Simulation summary

* CH3LiO3 in Pna21: r²SCAN+rVV10 and r²SCAN (remark: signs depend on the cell's orientation) piezoelectric charge constant (d15) -2.6 pC/N, piezoelectric charge constant (d24) 15.2 pC/N, piezoelectric charge constant (d31) 6.1 pC/N, piezoelectric charge constant (d32) 2.2 pC/N, piezoelectric charge constant (d33) -8.7 pC/N
* CuZnAuO4 in Imma, orthorhombic: DFT-HSE06 calculated electronic band gap 1.41 eV
* SrAu2In5 in Immm: DFT-r2SCAN K_0 59 GPa
* Y2Rh9B6 in P6/mmm, hexagonal: DFT-r2SCAN K_0 220 GPa
* BaNb8O14 in Pbam, orthorhombic: DFT-r2SCAN CBM effective mass 1.30 m0
* Sr5Pt2Au in I4/mcm, tetragonal: DFT-r2SCAN average partial charge on strontium by Bader partitioning 1.21 e, average partial charge on platinum by Bader partitioning -1.90 e, average partial charge on gold by Bader partitioning -2.18 e
* NbS0.267N0.733 in P-6m2, hexagonal, randomly substituted solid solution: DFT-r2SCAN avg. NN spacing (Nb–N) 2.28 Å, avg. NN spacing (Nb–S) 2.41 Å
* Na2CuP in Cmcm, orthorhombic: DFT-r2SCAN centroid of the Na-projected phonon DOS 153 cm⁻¹, centroid of the Cu-projected phonon DOS 143 cm⁻¹, centroid of the P-projected phonon DOS 243 cm⁻¹
* TbDyCu2O4 in P-3m1, trigonal: DFT-r2SCAN electron mass m* in the basal (ab) plane 0.74 m0, c-axis electron effective mass 0.87 m0
* GdCd3 in P63/mmc: DFT-r2SCAN mean energy for a set of vacant lattice sites 1.10 eV
* SrRhCu2 in R-3m, rhombohedral: DFT-r2SCAN single-crystal elastic constant C11 182 GPa, single-crystal elastic constant C12 81.1 GPa, single-crystal elastic constant C13 21.4 GPa, single-crystal elastic constant C33 106 GPa, single-crystal elastic constant C44 12.3 GPa, single-crystal elastic constant C14 9.7 GPa
* CuOsF6 in P-31c: DFT-r2SCAN E_hull 16 meV per atom, E_coh per atom 4.03 eV atom⁻¹, volumetric mass density 6.10 g/cc, E_form (SOC) -1.873 eV atom⁻¹
* TaN in P63/mmc, hexagonal, under 1.5 GPa pressure: PET-OMat-S (machine-learned potential) volume 10.9 Å³ per atom [expt.: TaN (P63/mmc) at ambient pressure: volume = 9.89 Å³/atom (diffraction)]
* amorphous Zr62Ti38 oxide: r²SCAN+rVV10 (remark: a learned potential made the glass) Cahill–Pohl κ_min at 300 K 1.1 W m⁻¹ K⁻¹, high-temperature k_min from the Cahill model 1.4 W m⁻¹ K⁻¹, longitudinal speed of sound 6.27 km/s, transverse acoustic velocity 3.26 km/s
* C3H6ClN3 in P21/c, monoclinic: DFT-HSE06 calculated electronic band gap 5.78 eV
* BaPdF5 in C2/c, monoclinic: DFT-r2SCAN magnetic moment 0.00 μB per atom
* NdP5 in P21/m, monoclinic, T = 300 K: DFT-r2SCAN median free path of the heat carriers 65 nm, κ-weighted median phonon speed 2.9 km/s, τ_median of heat-conducting phonons 20 ps
* CuAgBr2Cl2 in C2, monoclinic: rev-vdW-DF2 (remark: not the ground state; doubtful: it includes the strain energy of another functional's geometry) energy relative to the composition-weighted average of AgBrCl and CuBrCl in their P2/m forms 2.139 meV per atom
* K2Pu2VS6 in C2/m, monoclinic: r²SCAN+rVV10 electron occupation of the 3p subshell per potassium atom 6.0, mean energy of the filled potassium 3p states measured from the Fermi level -14.08 eV, electron occupation of the 6d subshell per plutonium atom 2.3, electron occupation of the 5f subshell per plutonium atom 5.1, mean energy of the filled plutonium 5f states measured from the Fermi level -1.53 eV, electron occupation of the 3d subshell per vanadium atom 3.6
* cubic BaMoO3(111)/trigonal PtSe2(0001) interface: r²SCAN+rVV10 W_sep 1.68 J m-2, shortest distance across the interface 2.34 Å, ΔΦ (film relative to the substrate) -0.95 eV
* EuPt4In in F-43m, cubic: DFT-r2SCAN Eu 5d partial density of states at the Fermi level per eV per Eu atom 0.10, Eu 4f partial density of states at the Fermi level per eV per Eu atom 1.61, Pt 5d partial density of states at the Fermi level per eV per Pt atom 0.34, In 5s partial density of states at the Fermi level per eV per In atom 0.053, In 5p partial density of states at the Fermi level per eV per In atom 0.13
* Co4AlSi3 in Im-3m: r²SCAN+rVV10 magnetic moment 0.40 μB per atom
* Cs2SnVCl6 in Fm-3m, cubic: r²SCAN+U+rVV10 calculated smallest direct gap 2.70 eV, calculated electronic band gap E_g with SOC included 2.55 eV
* Ba2MgGa in R3m, rhombohedral: r²SCAN+rVV10 average partial charge on barium by Bader partitioning 0.83 e, average partial charge on magnesium by Bader partitioning 0.91 e, average partial charge on gallium by Bader partitioning -2.57 e
* KNaLiAlH6 in F-43m, cubic: DFT (LDA) mean clamped-ion dielectric constant 3.814, polarization-averaged long-wavelength refractive index 1.953, birefringence (n_e − n_o) 0.000
* Al5AsSb4 in R3m, at 3 GPa: DFT-r2SCAN lowest zone-center optical phonon frequency (negative if imaginary) 39.65 cm⁻¹
* SnTe in Pnma, orthorhombic: r²SCAN+rVV10 rms displacement of Sn along the a axis at 298 K 0.150 Å, b-axis RMS displacement of Sn at 298 K 0.140 Å, root-mean-square displacement of tin along the c axis at 298 K 0.147 Å, rms displacement of Te along the a axis at 298 K 0.136 Å, b-axis RMS displacement of Te at 298 K 0.122 Å, root-mean-square displacement of tellurium along the c axis at 298 K 0.131 Å
* RuZn3 on SiGe(110): DFT-r2SCAN interface energy E_int 0.88 J m-2
* La4GaSiN in Cmcm, orthorhombic: DFT-r2SCAN plasma frequency ω_p 1.74 eV, root mean square (RMS) electron velocity on the Fermi surface 2.52 ×10⁵ m/s, interconnect figure of merit ρλ 43.8 ×10⁻¹⁶ Ω m², lowest free-carrier plasma energy 1.68 eV, largest intraband plasma frequency 1.83 eV, best-axis ρλ 40.9 ×10⁻¹⁶ Ω m²
* ThFe2C2 in I4/mmm, tetragonal: DFT-r2SCAN size of the spin moment per iron atom with spin-orbit interaction included 1.01 μB
* C6H8N2 in P21/c, monoclinic: r²SCAN+rVV10 single-crystal elastic constant C46 2.3 GPa
* Ba2CaAl2As4 in C2/m: r²SCAN+rVV10 rigidity modulus 29.1 GPa, Young modulus 72.6 GPa, Poisson's ratio 0.25, volumetric mass density 4.62 g/cc, B 47.1 GPa, elastic anisotropy (universal index) 0.25